{"compound": "ScAgO₂", "space_group": "P6₃/mmc, hexagonal", "method": "PBEsol", "minimum optical phonon frequency ω_min at the Γ point (imaginary modes negative) [cm⁻¹]": 42.77, "average linear thermal expansion coefficient at 300 K [×10⁻⁶ K⁻¹]": 6.404, "linear thermal expansivity normal to the c-axis at 300 K [×10⁻⁶ K⁻¹]": 9.886, "mode-averaged Grüneisen parameter at T = 300 K": 1.032, "constant-pressure heat capacity (Cp) at 300 K [J/(mol K)]": 81.00, "S(298.15 K) [J/(mol K)]": 95.48}
{"compound": "MgBeSe₂", "space_group": "P3m1, trigonal", "method": "PET-OMAD-S (machine-learned potential)", "minimum optical phonon frequency ω_min at the Γ point (imaginary modes negative) [cm⁻¹]": 71.10, "average linear thermal expansion coefficient at 300 K [×10⁻⁶ K⁻¹]": 7.189, "linear thermal expansivity normal to the c-axis at 300 K [×10⁻⁶ K⁻¹]": 2.345, "linear thermal expansion coefficient parallel to the c axis at 300 K [×10⁻⁶ K⁻¹]": 16.88, "mode-averaged Grüneisen parameter at T = 300 K": 0.712, "constant-pressure heat capacity (Cp) at 300 K [J/(mol K)]": 87.64}
{"compound": "scheelite-type hafnium germanate (HfGeO4)", "method": "PET-OMAD-S (machine-learned potential)", "minimum optical phonon frequency ω_min at the Γ point (imaginary modes negative) [cm⁻¹]": 138.3, "average linear thermal expansion coefficient at 300 K [×10⁻⁶ K⁻¹]": 4.859, "mode-averaged Grüneisen parameter at T = 300 K": 1.117, "constant-pressure heat capacity (Cp) at 300 K [J/(mol K)]": 109.62, "S(298.15 K) [J/(mol K)]": 102.66}
{"compound": "cristobalite-type germanium dioxide (GeO2)", "space_group": "P4₁2₁2, tetragonal", "observed": "GeO2 (amorphous): linear thermal expansion coefficient 7.6 10⁻⁶/K (298 to 573 K), Grüneisen parameter 0.2 (293 K); GeO2 (hexagonal, P3121): heat capacity 52.1 J/(mol K); GeO2 (phase not stated): standard entropy 55.3 J/(mol K) (298 K)", "method": "PET-OMAD-S (machine-learned potential)", "minimum optical phonon frequency ω_min at the Γ point (imaginary modes negative) [cm⁻¹]": 66.23, "average linear thermal expansion coefficient at 300 K [×10⁻⁶ K⁻¹]": 8.663, "mode-averaged Grüneisen parameter at T = 300 K": 0.247, "constant-pressure heat capacity (Cp) at 300 K [J/(mol K)]": 53.61, "S(298.15 K) [J/(mol K)]": 60.57}
{"compound": "D022 NbAl3", "space_group": "I4/mmm", "method": "PBEsol", "minimum optical phonon frequency ω_min at the Γ point (imaginary modes negative) [cm⁻¹]": 174.2, "average linear thermal expansion coefficient at 300 K [×10⁻⁶ K⁻¹]": 8.741, "linear thermal expansivity normal to the c-axis at 300 K [×10⁻⁶ K⁻¹]": 8.174, "linear thermal expansion coefficient parallel to the c axis at 300 K [×10⁻⁶ K⁻¹]": 9.875, "mode-averaged Grüneisen parameter at T = 300 K": 1.512, "constant-pressure heat capacity (Cp) at 300 K [J/(mol K)]": 88.52}
{"compound": "FeSi-type ruthenium monosilicide (RuSi)", "method": "PET-OMAD-S (machine-learned potential)", "minimum optical phonon frequency ω_min at the Γ point (imaginary modes negative) [cm⁻¹]": 138.2, "average linear thermal expansion coefficient at 300 K [×10⁻⁶ K⁻¹]": 5.651, "mode-averaged Grüneisen parameter at T = 300 K": 1.212, "constant-pressure heat capacity (Cp) at 300 K [J/(mol K)]": 43.88, "S(298.15 K) [J/(mol K)]": 48.26}
{"compound": "wurtzite ZnSe", "space_group": "P63mc", "observed": "ZnSe (F-43m): linear thermal expansion coefficient 7.1 10⁻⁶/K (300 K), linear thermal expansion coefficient 7.2 10⁻⁶/K (300 K), heat capacity 49 J/(mol K) (polycrystal, CVD); ZnSe (sphalerite, F-43m): linear thermal expansion coefficient 7.1 10⁻⁶/K; ZnSe (zincblende, F-43m): Grüneisen parameter 0 (low-temperature limit, from thermal expansion)", "method": "PET-OMAD-S (machine-learned potential)", "minimum optical phonon frequency ω_min at the Γ point (imaginary modes negative) [cm⁻¹]": 54.42, "average linear thermal expansion coefficient at 300 K [×10⁻⁶ K⁻¹]": 8.922, "linear thermal expansivity normal to the c-axis at 300 K [×10⁻⁶ K⁻¹]": 8.996, "linear thermal expansion coefficient parallel to the c axis at 300 K [×10⁻⁶ K⁻¹]": 8.775, "mode-averaged Grüneisen parameter at T = 300 K": 0.969, "constant-pressure heat capacity (Cp) at 300 K [J/(mol K)]": 47.70}
{"compound": "In₂AlP₂As", "space_group": "I4̄m2, tetragonal", "method": "PBEsol", "minimum optical phonon frequency ω_min at the Γ point (imaginary modes negative) [cm⁻¹]": 55.33, "average linear thermal expansion coefficient at 300 K [×10⁻⁶ K⁻¹]": 4.146, "mode-averaged Grüneisen parameter at T = 300 K": 0.561, "constant-pressure heat capacity (Cp) at 300 K [J/(mol K)]": 135.06, "S(298.15 K) [J/(mol K)]": 185.34}
{"compound": "CaNi2Si2", "space_group": "I4/mmm", "method": "PBEsol", "minimum optical phonon frequency ω_min at the Γ point (imaginary modes negative) [cm⁻¹]": 141.9, "average linear thermal expansion coefficient at 300 K [×10⁻⁶ K⁻¹]": 11.78, "mode-averaged Grüneisen parameter at T = 300 K": 1.617, "constant-pressure heat capacity (Cp) at 300 K [J/(mol K)]": 114.95, "S(298.15 K) [J/(mol K)]": 131.10}
{"compound": "antiperovskite Sc₃AlC", "method": "PET-OMAD-S (machine-learned potential)", "minimum optical phonon frequency ω_min at the Γ point (imaginary modes negative) [cm⁻¹]": 182.2, "average linear thermal expansion coefficient at 300 K [×10⁻⁶ K⁻¹]": 7.799, "mode-averaged Grüneisen parameter at T = 300 K": 1.136, "constant-pressure heat capacity (Cp) at 300 K [J/(mol K)]": 108.25, "S(298.15 K) [J/(mol K)]": 118.65}
{"compound": "Al4P3As", "space_group": "P-4m2", "method": "PBEsol", "minimum optical phonon frequency ω_min at the Γ point (imaginary modes negative) [cm⁻¹]": 92.48, "relative permittivity εr (electronic contribution, averaged over directions)": 8.616, "average linear thermal expansion coefficient at 300 K [×10⁻⁶ K⁻¹]": 3.213, "mode-averaged Grüneisen parameter at T = 300 K": 0.483, "constant-pressure heat capacity (Cp) at 300 K [J/(mol K)]": 168.40, "S(298.15 K) [J/(mol K)]": 182.64}
{"compound": "ScAl2N3", "space_group": "I-4m2", "method": "PBEsol", "minimum optical phonon frequency ω_min at the Γ point (imaginary modes negative) [cm⁻¹]": 206.8, "relative permittivity εr (electronic contribution, averaged over directions)": 5.564, "average linear thermal expansion coefficient at 300 K [×10⁻⁶ K⁻¹]": 3.247, "mode-averaged Grüneisen parameter at T = 300 K": 0.738, "constant-pressure heat capacity (Cp) at 300 K [J/(mol K)]": 100.14, "S(298.15 K) [J/(mol K)]": 75.96}
{"compound": "CaNi2P2", "space_group": "I4/mmm", "method": "PET-OMAD-S (machine-learned potential)", "minimum optical phonon frequency ω_min at the Γ point (imaginary modes negative) [cm⁻¹]": 127.0, "average linear thermal expansion coefficient at 300 K [×10⁻⁶ K⁻¹]": 13.08, "mode-averaged Grüneisen parameter at T = 300 K": 1.814, "constant-pressure heat capacity (Cp) at 300 K [J/(mol K)]": 113.90, "S(298.15 K) [J/(mol K)]": 130.70}
{"compound": "hcp magnesium (Mg)", "space_group": "P6₃/mmc, hexagonal", "observed": "linear thermal expansion coefficient 26 10⁻⁶/K (hcp, 273 to 373 K), linear thermal expansion coefficient 26.6 10⁻⁶/K (single crystal, in the basal plane, 293 to 473 K), linear thermal expansion coefficient 26 10⁻⁶/K (along c, 293 K), Grüneisen parameter 1.42, heat capacity 24.78 J/(mol K) (298.15 K, assessed calorimetry)", "method": "PBEsol", "minimum optical phonon frequency ω_min at the Γ point (imaginary modes negative) [cm⁻¹]": 126.4, "average linear thermal expansion coefficient at 300 K [×10⁻⁶ K⁻¹]": 23.26, "linear thermal expansivity normal to the c-axis at 300 K [×10⁻⁶ K⁻¹]": 20.61, "linear thermal expansion coefficient parallel to the c axis at 300 K [×10⁻⁶ K⁻¹]": 28.57, "mode-averaged Grüneisen parameter at T = 300 K": 1.513, "constant-pressure heat capacity (Cp) at 300 K [J/(mol K)]": 24.51}
{"compound": "cubic perovskite cesium calcium fluoride (CsCaF3)", "method": "PBE", "minimum optical phonon frequency ω_min at the Γ point (imaginary modes negative) [cm⁻¹]": 81.19, "average linear thermal expansion coefficient at 300 K [×10⁻⁶ K⁻¹]": 19.07, "mode-averaged Grüneisen parameter at T = 300 K": 1.337, "constant-pressure heat capacity (Cp) at 300 K [J/(mol K)]": 118.15, "S(298.15 K) [J/(mol K)]": 173.15}
{"compound": "Heusler ZrNi₂Al", "method": "PET-OMAD-S (machine-learned potential)", "minimum optical phonon frequency ω_min at the Γ point (imaginary modes negative) [cm⁻¹]": 100.7, "average linear thermal expansion coefficient at 300 K [×10⁻⁶ K⁻¹]": 13.46, "mode-averaged Grüneisen parameter at T = 300 K": 2.192, "constant-pressure heat capacity (Cp) at 300 K [J/(mol K)]": 95.76, "S(298.15 K) [J/(mol K)]": 135.08}
{"compound": "Zn2STe", "space_group": "R3m", "method": "PBEsol", "minimum optical phonon frequency ω_min at the Γ point (imaginary modes negative) [cm⁻¹]": 45.99, "average linear thermal expansion coefficient at 300 K [×10⁻⁶ K⁻¹]": 8.667, "linear thermal expansivity normal to the c-axis at 300 K [×10⁻⁶ K⁻¹]": 10.26, "linear thermal expansion coefficient parallel to the c axis at 300 K [×10⁻⁶ K⁻¹]": 5.473, "mode-averaged Grüneisen parameter at T = 300 K": 0.940, "constant-pressure heat capacity (Cp) at 300 K [J/(mol K)]": 94.52}
{"compound": "hcp hafnium (Hf)", "space_group": "P6₃/mmc, hexagonal", "observed": "linear thermal expansion coefficient 5.9 10⁻⁶/K (hcp), Grüneisen parameter 0.98, heat capacity 6.15 cal/(mol K) (hcp, 298.15 K), standard entropy 43.6 J/(mol K) (α hexagonal)", "method": "PBE", "minimum optical phonon frequency ω_min at the Γ point (imaginary modes negative) [cm⁻¹]": 82.73, "average linear thermal expansion coefficient at 300 K [×10⁻⁶ K⁻¹]": 7.077, "mode-averaged Grüneisen parameter at T = 300 K": 1.242, "constant-pressure heat capacity (Cp) at 300 K [J/(mol K)]": 25.24, "S(298.15 K) [J/(mol K)]": 45.33}
{"compound": "rhombohedral ScCuO₂", "method": "PBEsol", "minimum optical phonon frequency ω_min at the Γ point (imaginary modes negative) [cm⁻¹]": 133.8, "average linear thermal expansion coefficient at 300 K [×10⁻⁶ K⁻¹]": 2.913, "linear thermal expansivity normal to the c-axis at 300 K [×10⁻⁶ K⁻¹]": 5.606, "linear thermal expansion coefficient parallel to the c axis at 300 K [×10⁻⁶ K⁻¹]": -2.471, "mode-averaged Grüneisen parameter at T = 300 K": 0.478, "constant-pressure heat capacity (Cp) at 300 K [J/(mol K)]": 78.60}
{"compound": "Ti₂HfCN₂", "space_group": "I4/mmm, tetragonal", "method": "PET-OMAD-S (machine-learned potential)", "minimum optical phonon frequency ω_min at the Γ point (imaginary modes negative) [cm⁻¹]": 172.3, "average linear thermal expansion coefficient at 300 K [×10⁻⁶ K⁻¹]": 6.930, "mode-averaged Grüneisen parameter at T = 300 K": 1.772, "constant-pressure heat capacity (Cp) at 300 K [J/(mol K)]": 113.64, "S(298.15 K) [J/(mol K)]": 105.66}
{"compound": "half-Heusler ZrNiGe", "space_group": "F-43m", "method": "PBEsol", "minimum optical phonon frequency ω_min at the Γ point (imaginary modes negative) [cm⁻¹]": 218.1, "average linear thermal expansion coefficient at 300 K [×10⁻⁶ K⁻¹]": 7.803, "mode-averaged Grüneisen parameter at T = 300 K": 1.528, "constant-pressure heat capacity (Cp) at 300 K [J/(mol K)]": 69.96, "S(298.15 K) [J/(mol K)]": 85.29, "birefringence (ne − no)": 0.000}
{"compound": "2H delafossite silver indium oxide (AgInO2)", "method": "PET-OMAD-S (machine-learned potential)", "minimum optical phonon frequency ω_min at the Γ point (imaginary modes negative) [cm⁻¹]": 26.96, "average linear thermal expansion coefficient at 300 K [×10⁻⁶ K⁻¹]": 7.112, "linear thermal expansivity normal to the c-axis at 300 K [×10⁻⁶ K⁻¹]": 10.19, "linear thermal expansion coefficient parallel to the c axis at 300 K [×10⁻⁶ K⁻¹]": 0.952, "mode-averaged Grüneisen parameter at T = 300 K": 1.050, "constant-pressure heat capacity (Cp) at 300 K [J/(mol K)]": 83.28}
{"compound": "ScAu₂", "space_group": "I4/mmm, tetragonal", "method": "PET-OMAD-S (machine-learned potential)", "minimum optical phonon frequency ω_min at the Γ point (imaginary modes negative) [cm⁻¹]": 98.12, "average linear thermal expansion coefficient at 300 K [×10⁻⁶ K⁻¹]": 12.51, "linear thermal expansivity normal to the c-axis at 300 K [×10⁻⁶ K⁻¹]": 12.35, "linear thermal expansion coefficient parallel to the c axis at 300 K [×10⁻⁶ K⁻¹]": 12.83, "mode-averaged Grüneisen parameter at T = 300 K": 2.144, "constant-pressure heat capacity (Cp) at 300 K [J/(mol K)]": 73.68}
{"compound": "LiMgPdCd", "space_group": "F-43m", "method": "PET-OMAD-S (machine-learned potential)", "minimum optical phonon frequency ω_min at the Γ point (imaginary modes negative) [cm⁻¹]": 134.6, "average linear thermal expansion coefficient at 300 K [×10⁻⁶ K⁻¹]": 19.09, "mode-averaged Grüneisen parameter at T = 300 K": 1.772, "constant-pressure heat capacity (Cp) at 300 K [J/(mol K)]": 94.92, "S(298.15 K) [J/(mol K)]": 133.72}